Within r2SCAN+U, orthorhombic Fe$_2$Sr$_2$O$_5$ (Pbam) is found to have an energy above hull of 9 meV/atom and a density of 5.22 g/cm³.
Within r2SCAN meta-GGA, CrRu (Cmmm) is found to have a shear modulus of 97.1 GPa, a Young's modulus of 251 GPa, a Poisson ratio of 0.29, a density of 9.78 g/cm³, a hydrostatic bulk modulus of 200 GPa and a universal anisotropy index of 1.1.
monoclinic Ga$_3$La$_4$Si$_5$ (Cm) was studied in r2SCAN meta-GGA, where its density equals 5.591 g/cm³, its mean distance to the nearest neighbour equals 2.649 Å, its lattice constant a equals 9.040 Å, its lattice constant b equals 8.308 Å, its lattice constant c equals 8.464 Å and its β of the conventional cell equals 122.2 °.
orthorhombic MnCa$_2$O$_4$ (Pbam) was studied in r2SCAN+U, where its field gradient Vzz (Ca) equals -4.34 ×10²¹ V/m², its field gradient's asymmetry (Ca) equals 0.55, its quadrupole coupling size (Ca) equals 4.28 MHz, its highest NQR line (Ca) equals 0.888 MHz, its field gradient Vzz (Mn) equals -9.26 ×10²¹ V/m² and its field gradient's asymmetry (Mn) equals 0.33.
Within r2SCAN with HSE06 band edges, a F dopant on an O site in monoclinic Ca$_5$SrO$_6$ (C2/m) (Wyckoff site 8j, x = 0.24, y = 0.33, z = 0.75, optimal growth conditions for forming the defect) is found to have a formation energy with Fermi level in mid gap of -0.79 eV.
Within DFT (PBEsol), tetragonal Ru$_5$NbSi$_4$ (P4/mmm) is found to have a lowest optical phonon at the zone centre (negative if imaginary) of 37.55 cm⁻¹.
Li2VF5·H2O (P-1) was studied in r2SCAN+U, where its net magnetic moment equals 0.18 μB/atom.
triclinic GaInZnTeSe$_3$ (P1) was studied in r2SCAN meta-GGA, where its refractive indices for light polarised (at θ = 58° from z and φ = 32° from x) equals 2.673, its refractive indices for light polarised (at θ = 80° from z and φ = 128° from x) equals 2.692 and its refractive indices for light polarised (at θ = 34° from z and φ = −126° from x) equals 2.720.
Within r2SCAN meta-GGA, tetragonal Al$_4$Zn$_3$Ca (P4/mmm) is found to have a mean Bader basin volume (Ca) of 14.4 Å³, a mean Bader basin volume (Zn) of 25.8 Å³ and a mean Bader basin volume (Al) of 13.8 Å³.
An In dopant on a Hf site next to a Lu dopant on a Hf site in monoclinic HfO$_2$ was studied in r2SCAN meta-GGA, where its lowest energy found relative to the nearest pair (charge -2, 4.54 Å apart) equals -0.04 eV.
A Cl dopant on an O site in rhombohedral LaSb$_5$O$_{12}$ (R$\bar{3}$m) (site multiplicity 18, Wyckoff letter h, frac. coords 0.13 0.87 0.72) was studied in r2SCAN with HSE06 band edges, where its zero phonon line (hole capture at charge -1) equals 3.27 eV, its relaxation energy (hole capture at charge -1) equals 1.23 eV, its mean phonon energy (hole capture at charge -1) equals 51 meV, its classical barrier to nonradiative capture (hole capture at charge -1) equals 0.84 eV, its emission peak if radiative (hole capture at charge -1) equals 2.03 eV and its emission width at 300 K (hole capture at charge -1) equals 0.68 eV.
matlockite-type BaFCl ([001], [110] shear strain component = +3.6%) was studied in r2SCAN meta-GGA, where its lowest optical phonon at the zone centre (negative if imaginary) equals 81.79 cm⁻¹, its mean electronic relative permittivity equals 2.816 and its long-wavelength refractive index (mean over directions) equals 1.678. When unstrained BaFCl (tetragonal, P4/nmm) is measured, the refractive index is 1.64 (at 589 nm).
trigonal Sn$_6$CaBa$_2$ (P$\bar{3}$m1) was studied in r2SCAN meta-GGA, where its volume equals 32.3 Å³/atom.
monoclinic Ga$_3$Zn$_2$Ba$_4$ (C2/m) was studied in r2SCAN meta-GGA (remark: metallic, and in good metals electrons carry most of the heat), where its bulk over shear modulus equals 1.71, its longitudinal sound speed equals 2.88 km/s, its transverse sound speed equals 1.65 km/s, its mean sound speed equals 1.84 km/s, its Debye temperature equals 173 K and its minimum lattice thermal conductivity equals 0.35 W/(m K).
Within r2SCAN meta-GGA, orthorhombic Cd$_2$MgS$_3$ (Cmc2$_1$) (remark: signs depend on the cell's orientation) is found to have a piezoelectric strain coefficient (d15) of -12.7 pC/N, a piezoelectric strain coefficient (d24) of -12.7 pC/N, a piezoelectric strain coefficient (d31) of -4.9 pC/N, a piezoelectric strain coefficient (d32) of -5.0 pC/N and a piezoelectric strain coefficient (d33) of 9.8 pC/N.
B2 CoFe (Pm-3m) (+1.6% uniaxial strain along [001], other dimensions held) was studied in DFT (PBEsol), where its density of states within about 0.2 eV of the Fermi level equals 0.820 states/eV per atom, its mean Fermi velocity equals 3.622 10⁵ m/s, its spin polarisation near the Fermi level equals -61.85 %, its largest spin moment on one atom equals 2.735 μB, its magnetocrystalline anisotropy (positive for an easy axis) equals 0.019 meV/atom and its magnetocrystalline anisotropy per volume (positive for an easy axis) equals 0.269 MJ/m³. Experiment gives unstrained Fe0.5Co0.5 (alloy) a magnetic anisotropy constant of -0.0068 MJ/m³ (293 K, K1). Experiment gives unstrained CoFe (CuZn type, Pm-3m) an ordered moment of 3 μB (for Fe, ordered state).
HfSeS (P3m1) was studied in optB86b-vdW, where its volume equals 23.5 Å³/atom.
Within r2SCAN+rVV10, a Mn dopant on a Fe site in rhombohedral FeLaCa$_2$O$_6$ (R$\bar{3}$) (1 of 4 replaced) (remark: not the ground state; doubtful: the moment doesn't fit the electron count, so bands are partly filled on this k-mesh) is found to have a net spin moment of the cell of 11.61 μB and a largest spin moment on one atom of 2.552 μB.
alamosite (PbSiO$_3$) was studied in PBE+D3, where its lattice constant a equals 11.231 Å, its lattice constant b equals 7.069 Å, its lattice constant c equals 13.033 Å and its cell angle β equals 119.41 degrees. In the lab, PbSiO3 (P2/c) shows a = 11.195, b = 7.037 Å (single crystal, single-crystal X-ray diffraction, on the paper's own axes).
trigonal Zn$_2$MgF$_6$ (P$\bar{3}$1m) was studied in r2SCAN meta-GGA, where its electron mass (in the ab plane) equals 0.49 m_e and its electron mass (along c) equals 0.55 m_e.
The Cd vacancy in rhombohedral GaCdAsS (R3m) was studied in r2SCAN with HSE06 band edges (remark: further charges may be stable), where its unpaired electrons (charge -1) equals 1 and its unpaired electrons (charge -2) equals 0.00.
monoclinic Ti$_6$C$_5$O (C2/m) was studied in r2SCAN meta-GGA, where its bulk modulus equals 258 GPa.
Fd-3m C(111) on Fd-3m Si(111) was studied in r2SCAN+rVV10 with HSE06 band edges, where its conduction offset (film less substrate) equals 3.25 eV. Measurements on C on Si find a Schottky barrier for electrons of 0.52 eV (single crystal, graphene contact on flat n-type Si, zero bias, ideality factor 3.9, interfacial insulating layer likely, Richardson plot).
Within r2SCAN meta-GGA, Mg5Cu6Al (Immm) is found to have a mean Bader charge (Mg) of 1.56 e, a mean Bader charge (Cu) of -1.51 e and a mean Bader charge (Al) of 1.25 e.
La2Zr2O7 (Fd-3m) was studied in r2SCAN meta-GGA, where its highest polar longitudinal frequency equals 654 cm-1.
a cubic LaMg$_2$(100)/tetragonal MnGa(001) junction was studied in r2SCAN+rVV10, where its work of separation equals 2.29 J/m² and its shortest distance across equals 2.65 Å.
tetragonal Mg$_3$S$_2$O$_{10}$H$_2$ (P4$_3$2$_1$2) was studied in Boltzmann equation in r2SCAN, where its share of the lattice thermal conductivity that is tunnelling between modes at 300 K by the Boltzmann equation in r2SCAN equals 39.76 % and its mean width of the phonons, as a share of their frequency, at 300 K by the Boltzmann equation in r2SCAN equals 5.71 %.
Within GW (G₀W₀@r2SCAN), rhombohedral BeZn$_3$S$_4$ (R3m) is found to have a calculated least direct gap of 4.18 eV, a quasiparticle weight at valence top of 0.79, a quasiparticle weight at conduction bottom of 0.82, a calculated band gap with spin-orbit coupling of 4.16 eV and a calculated least direct gap with spin-orbit coupling of 4.16 eV.
Within r2SCAN+rVV10, orthorhombic GaSr$_2$SbTe$_5$ (Cmc2$_1$) is found to have a shear modulus of 18.3 GPa, a Young's modulus of 47.1 GPa, a Poisson ratio of 0.29, a density of 5.64 g/cm³, a hydrostatic bulk modulus of 36.4 GPa and a universal anisotropy index of 1.1.
Within G₀W₀@r2SCAN, orthorhombic PdZrGe (Pnma) is found to have a lifetime of electrons at 2 eV by G0W0 of 8.0 fs, an inelastic mean free path of electrons at 2 eV by G0W0 of 2.0 nm, an inelastic mean free path of electrons at 5 eV by G0W0 of 0.5 nm, a lifetime of holes at 2 eV by G0W0 of 7.9 fs and an inelastic mean free path of holes at 2 eV by G0W0 of 2.4 nm.
Within r2SCAN with HSE06 band edges, a Dy dopant on an Ag site in trigonal GaInAg$_2$O$_4$ (P$\bar{3}$m1) (in equilibrium with the host's decomposition products) (remark: further charges may be stable) is found to have a formation energy with Fermi level at valence band top (charge +2) of 2.38 eV, a formation energy with Fermi level at valence band top (charge +1) of 3.96 eV and a formation energy with Fermi level at valence band top (charge 0) of 5.66 eV.
Within r2SCAN+rVV10, a rhombohedral Bi$_3$Se$_4$(0001)/hexagonal Ti$_2$GaC(0001) junction is found to have a work of separation of 1.18 J/m², a shortest distance across of 2.40 Å and a contact potential of -0.16 eV.